Calculated properties

crystal, symmetry, system, method, remark, result, lab value
Br2 Co1 F2 Tl2, C2/m, -, r²SCAN+U+rVV10, -, net magnetic moment μ 0.00 Bohr magnetons per atom, -
ordered K0.4Na0.6H, C2/m, -, PBEsol, -, formation energy per atom -0.20 eV per atom, -
Ba4InGe3, Pmm2, -, r2SCAN, -, Js 0.020 T; spin polarisation P(EF) -44 %, -
F4 Na2 O1 V1, C2/c, -, r²SCAN+U shifted to the HSE06 gap, -, direct absorption onset at α = 1 μm⁻¹ 4.41 eV; calculated absorption edge offset above Eg 0.07 eV; direct absorption onset at α = 10 μm⁻¹ 6.84 eV; α_direct at λ = 589 nm 0.00 per μm; ideal solar cell efficiency for a 0.5 μm thick absorber with direct absorption only 0.0 %, -
ferroelectric orthorhombic ZrO2, -, Ag on the Zr site (Ag_Zr), HSE06, -, (1+/0) charge transition level above the VBM 0.38 eV; donor ionization energy (1+/0) 5.13 eV; acceptor ionization energy (0/1−) 1.10 eV; (0/1−) charge transition level below the CBM 4.40 eV; (1−/2−) charge transition level above the VBM 1.72 eV; (1−/2−) charge transition level below the CBM 3.78 eV, -
BaSrMgP2, Cmc21, -, r²SCAN and r²SCAN+rVV10, signs depend on the cell's orientation, purely electronic Pockels coefficient r33 -0.14 pm/V; purely electronic Pockels coefficient r23 0.59 pm/V; purely electronic Pockels coefficient r42 0.55 pm/V; purely electronic Pockels coefficient r13 0.88 pm/V; purely electronic Pockels coefficient r51 0.88 pm/V, -
B4 Ta1 V1, P6/mmm, -, r2SCAN, -, calculated band gap with SOC 0.00 eV, -
Mg1 Te1, Fm-3m, -, r²SCAN+rVV10, -, calculated Eg 0.98 eV, Mg1 Te1 (phase not stated): band gap 3.5 eV (approximate)
Cu1 Ir1 Pd1 S4, Imma, -, r2SCAN, -, R at λ = 450 nm 37 %; R at λ = 550 nm 34 %; R at λ = 633 nm 39 %; R at λ = 650 nm 39 %, -
Se2 Sn3, I4/mmm, -, HISS, -, calculated Eg 0.00 eV, -
amorphous Al50N50, -, H on the N site (H_N), HSE06, this method failed its lab check in oxides; a learned potential made the glass, "std. dev. of the +2/+1 charge transition level (above VBM, over sites) 0.41 eV; std. dev. of the +1/0 charge transition level (above VBM, over sites) 0.47 eV; std. dev. of the +2/0 charge transition level (above VBM, over sites) 0.38 eV", -
scheelite LaNbO4, -, W on the Nb site (W_Nb), DD-RSH-CAM, -, (1+/0) charge transition level above the VBM 4.87 eV; donor ionization energy (1+/0) 2.18 eV, -
SrMgTiPt2, I-4m2, -, vdW-DF2, -, V/N 23.0 Å³/atom, -
Al1 Au4 In3 Sr2, P-4m2, -, r2SCAN, -, N(EF) with SOC 0.43 per eV per atom, -
Bi2 Mg1 O4, C2/m, Sm on the Bi site (Sm_Bi), r²SCAN with HSE06 band edges, -, unpaired electron count excluding 4f shells at charge +1 1; unpaired electron count excluding 4f shells at charge 0 0.00, -
S4 Sn1 Sr2, Ama2, "Li on the Sr site (Li_Sr), 4b lattice site, (x, y, z) = (0.25, 0.19, 0.46), growth limit where this defect forms most easily", r²SCAN+rVV10 with HSE06 band edges, further charges may be stable, formation energy for EF in the middle of the band gap 0.32 eV, -
Bi5Cu4S10, C2/m, -, r2SCAN, -, K0 49 GPa, -
P1 Rh1 Sb1, P2_1/c, -, r²SCAN + SOC, "The undoped crystal's own electrons and holes change the coefficient by 10 μV/K or more up to 10¹⁸ per cm³ at 600 K and up to 10¹⁹ at 900 K, and the second set's often at heavier doping and lower temperature too. Those values hang on the gap, and on giving electrons and holes the same relaxation time. r2SCAN usually makes a gap too narrow. HSE06 gives these bands a gap of 0.71 eV", "Seebeck coefficient α without doping (third most conductive axis, T = 300 K) 398 μV/K; Seebeck coefficient α without doping (third most conductive axis, T = 600 K) 3 μV/K; Seebeck coefficient α without doping (third most conductive axis, T = 900 K) -63 μV/K", -
rock-salt YAs, Fm-3m, -, r2SCAN, -, formation energy per atom -1.82 eV per atom, formation enthalpy -77.4 kcal/mol (NaCl structure)
Au3 Te2 Tl2, I2_13, -, r²SCAN+rVV10, -, V/N 27.7 Å³/atom, -
C1 Cd1 F1 K1 O3, P-6c2, -, r2SCAN, -, formation energy per atom -1.94 eV per atom, -
Ba1 Cr1 La1 O4, I4mm, -, r²SCAN+U, -, mean Bader effective charge QB of Ba 1.52 e; mean Bader effective charge QB of La 2.10 e; mean Bader effective charge QB of Cr 1.83 e; mean Bader effective charge QB of O -1.36 e, -
Co1 F2, Pbcn, -, HSE06, -, calculated Eg 4.99 eV, -
Ag1 Au2 Mg3 Sc2, P-4m2, -, r2SCAN, -, shear modulus G 37.2 GPa; elastic modulus 97.0 GPa; negative ratio of transverse to axial strain 0.30; D_calc 7.31 g/cc; bulk modulus under hydrostatic loading 82.3 GPa; A^U 1.7, -
C4H8Br2CdO4Pb2, P-1, -, r²SCAN+rVV10, -, number of electrons in occupied 6s states per Pb atom 1.9; band center ε_6s − E_VBM of occupied Pb states -5.71 eV; number of electrons in occupied 6p states per Pb atom 1.0; band center ε_6p − E_VBM of occupied Pb states -2.60 eV; number of electrons in occupied 4d states per Cd atom 10; band center ε_4d − E_VBM of occupied Cd states -6.90 eV, -
C4H10Hg2O6P2, P21/c, -, r²SCAN+rVV10 shifted to the HSE06 gap, -, index of refraction at 589 nm for light polarized 36° from the c-axis 1.75; refractive index at 589 nm for light polarized at 42° to a 1.81; b-axis refractive index at 589 nm 1.92, -
O8 Sn1 Te3, Ia-3, Sb on the Te site (Sb_Te), r²SCAN with HSE06 band edges, -, acceptor ionization energy (0/1−) 1.78 eV; (0/1−) charge transition level below the CBM 2.87 eV, -
Al12 Ca3 Rh4, P6_3/mmc, -, r2SCAN, -, V/N 16.9 Å³/atom, "volume 16.95 Å³/atom (293 K, diffraction)"
Al3 Ir1, P6_3/mmc, -, LDA, -, density of states within about 0.2 eV of the Fermi energy 0.239 states/eV per atom, -
Sr2AuAl4Si3, P-4m2, -, r2SCAN, -, formation energy per atom -0.37 eV per atom, -
Se3 Sr1 Te1, Pnma, -, r²SCAN+rVV10, -, calculated Eg 0.17 eV, -
Cu1 Pr1 Sn1, P6_3/mmc, -, r2SCAN, -, CIELAB lightness 68; CIELAB a* 6; b* (CIELAB color) 5; C* (CIELAB color) 8, -